First-principles data

HSE06 hybrid DFT predicts that Zn2Ge2AsP3 (C2) has a calculated E_gap of 1.79 eV. HSE06+D3(BJ) gives indium oxybromide (No. 59) a calculated E_gap of 3.43 eV. r2SCAN meta-GGA gives the copper hafnium arsenide CuHf2As3 (No. 115) (on the lattice of CuHf2Sb3) a calculated E_gap of 0.00 eV. HSE06 hybrid DFT gives lithium stannate (No. 65) a calculated E_gap of 4.15 eV. r²SCAN+rVV10 gives TaRuS4 (Pmn21) a calculated E_gap of 0.00 eV. r2SCAN meta-GGA predicts that Tl2Ti(IO3)6 (No. 148) has a calculated E_gap of 2.90 eV. HSE06+D3 gives BaSrSI2 (No. 1) a calculated E_gap of 3.84 eV. RS-DDH gives Sr2GeO4 (Ama2) a calculated E_gap of 6.21 eV. HSE06+D3(BJ) gives VSb3S8 (No. 166) a calculated E_gap of 0.00 eV. HSE06 hybrid DFT predicts that the silver zinc palladium oxide Ag4ZnPd3O8 (No. 12) has a calculated E_gap of 0.00 eV. DD-RSH-CAM predicts that the cesium potassium indium bromide CsK2InBr4 (No. 139) has a calculated E_gap of 4.56 eV. DFT-LDA predicts that A15 Nb3Si (Pm-3n) (+0.8% uniaxial strain along [001]) has a calculated E_gap of 0.00 eV. In experiments on unstrained Nb3Si (Pm-3n), the band gap is 0 eV (a metal, no gap). HISS+SOC gives η-AuSn4 (No. 68) (+0.8% biaxial strain in the (010) plane) a calculated E_gap of 0.00 eV. r2SCAN meta-GGA gives intermetallic Y2MgNi (No. 123) a calculated E_gap of 0.00 eV. r²SCAN+U predicts that Sr2Mn(BO3)2 (No. 12) has a calculated E_gap of 3.89 eV. HSE12 gives intermetallic Ru2Ni3Ag3 (No. 25) a calculated E_gap of 0.00 eV. HSE06 hybrid DFT predicts that ZrSe2Cl2 (No. 12) has a calculated E_gap of 1.69 eV. AM05 gives P3Cl14Br (No. 87) (-3% uniaxial strain along [110]) a calculated E_gap of 1.98 eV. HSE06 hybrid DFT gives MoO2(HPO4)·H2O (No. 11) a calculated E_gap of 4.66 eV. r2SCAN meta-GGA gives EuSeO3 (No. 62) a calculated E_gap of 0.19 eV. HSE06 hybrid DFT gives Bi6O8S (No. 148) a calculated E_gap of 2.90 eV. HSE06 hybrid DFT gives the yttrium copper sulfide YCuS2 (No. 10) a calculated E_gap of 2.11 eV. HSEsol+SOC gives Ti2PtCuAl2 (P-6m2) a calculated E_gap of 0.00 eV. HSE06 hybrid DFT gives the strontium lead tin telluride SrPb2SnTe4 (No. 123) a calculated E_gap of 1.08 eV.